Computed values

- Cd2 Mg1 Se1 Te2 in P3m1, #156, -2.4% axial strain in the [1-100] direction: HSE06@PBE theoretical band gap 1.52 eV
- Ca1 O1, +1.6% axial strain in the [111] direction: DFT-PBEsol volume 13.7 Å³ per atom [lab value: unstrained Ca1 O1 (Fm-3m): volume = 13.97 Å³/atom (293 K, diffraction)]
- Hg7 O36 Sr5 Ti12 in Immm, #71: DFT (r2SCAN) density 7.15 g/cm³, energy above competing phases 41 meV/atom
- Nb1 W2 in P-3m1, #164: DFT-PBEsol resistivity at 300 K 3.6 μΩ cm
- Al4 Mg1 S8 Zn1 in F-43m, #216: DFT-PBE volume 18.8 Å³ per atom
- GdLaO3 in P3m1: DFT-PBEsol largest spin moment on one atom 6.779 μB
- Ba2 Se4 Si1 in Pnma, #62: HSEsol theoretical least direct gap 3.04 eV, density 5.04 g/cm³, energy above competing phases 27 meV/atom [lab value: Ba2 Se4 Si1 (monoclinic, P21/m): density = 4.9 g/cm³ (calculated from X-ray cell)]
- Cd1 Te3 Tl4 in I4/mcm, #140: r2SCAN+rVV10 net moment 0.00 μB per atom
- perovskite KZnF3 in Pm-3m, #221: GW (G0W0@PBE) theoretical band gap 7.24 eV
- H4 Re2 Zr1 in I4_1/a, #88: DFT (r2SCAN) energy of formation -0.04 eV per atom
- CaC6 in R-3m: anisotropic Eliashberg theory in PBEsol superconducting temperature by anisotropic Eliashberg theory 11.7 K [lab value: superconducting temperature = 12 K (graphite intercalation compound)]
- Cu2 P1 Ti1 in Cmcm, #63: anisotropic Eliashberg theory in r2SCAN superconducting temperature by anisotropic Eliashberg theory in r2SCAN 2.0 K
- K2 Mg1 O4 Sn1 in P2/m, #10: DFT (r2SCAN) density 4.40 g/cm³, energy above competing phases 11 meV/atom
- Al1 Co1 Nb1 Rh1 in P4mm, #99: DFT (r2SCAN) volume 13.5 Å³ per atom
- Nb6 Rh1 Sn1 in F4_132, #210: DFT-PBE density 8.99 g/cm³, energy above competing phases 23 meV/atom, cohesive energy 6.56 eV/atom, states at Fermi level 1.12 per eV per atom
- Be1 F6 Lu1 Rb1 in P2_1/m, #11: DFT (r2SCAN) energy of formation -3.86 eV per atom
- SrTl in Pm-3m: PET-OMAD-S (machine-learned potential) (remark: without LO-TO splitting) top optical phonon 90 cm⁻¹
- Cl2 N2 Si1 Sr2 in C2/m, #12: rVV10 (remark: doubtful: it includes the strain energy of another functional's geometry) energy of formation -1.55 eV per atom
- C1 Nb2 in P-3m1, #164, (10-10) slab, 5.4 Å thick film: DFT-PBE surface energy 3.04 J/m²
- Ni1 Rh1 Y2 in Fm-3m, #225: DFT (r2SCAN) volume 19.6 Å³ per atom
- CaMnIrO6 in P312: r2SCAN+U theoretical least direct gap 0.94 eV
- spinel CdSc2S4, temperature: 300, carriers: electrons, doping: 19: AMSET in r2SCAN mobility of electrons at 300 K by AMSET 114 cm²/(V s), Seebeck coefficient with 10¹⁹ electrons per cm³ at 300 K by AMSET -148 μV/K, peak power factor with electrons at 300 K by AMSET 5.3 μW/(cm K²) [lab value: CdSc2S4 (spinel, Fd-3m): electron mobility = 4.9 cm²/(V s) (2.8e+15 carriers per cm³, n-type, Ga-doped)]
- RbAg4As2 in P63/mmc: DFT (r2SCAN) density 6.78 g/cm³, energy above competing phases 74 meV/atom, cohesive energy 2.70 eV/atom, states at Fermi level 0.25 per eV per atom
- Li8AlN in P3m1: r2SCAN, for the best-conducting or the mean polarisation energy of the lowest plasmon for the best-conducting or the mean polarisation 5.48 eV
- Al1 Ga2 N1 P2 in I-4m2, #119: DFT (LDA) (remark: without LO-TO splitting) top optical phonon 531 cm⁻¹
- Cu1 F2 Li1 in R-3m, #166: DFT (r2SCAN) density 4.35 g/cm³, energy above competing phases 51 meV/atom, cohesive energy 4.03 eV/atom
- Li2 O4 Sc1 Y1 in Pmc2_1, #26: DFT (r2SCAN) theoretical band gap 4.88 eV
- Ge1 Mo2 Pb1 Te6 in R3, #146: rev-vdW-DF2 density of states within about 0.2 eV of the Fermi level 0.473 states/eV per atom, spin polarisation near the Fermi level 81.30 %, largest spin moment on one atom 1.872 μB
- Ge4 Na1 Re1 in I4/mcm, #140: DFT (r2SCAN) net moment 0.00 μB per atom
- MnRuCl6 in C2/c, transition: Curie: PBE force theorem, Monte Carlo Curie temperature by the force theorem 205 K
- Ba2 P2 Pt1 Zn1 in P-6m2, #187: DFT (r2SCAN) volume 24.8 Å³ per atom
- Sc2SeTe2 in P-6m2: PET-OMat-S (machine-learned potential) shear modulus (Hill average) 16.77 GPa, Young's modulus (Hill average) 45.21 GPa, elastic constant C11 76.88 GPa, elastic constant C12 59.38 GPa, elastic constant C13 11.28 GPa, elastic constant C33 128.7 GPa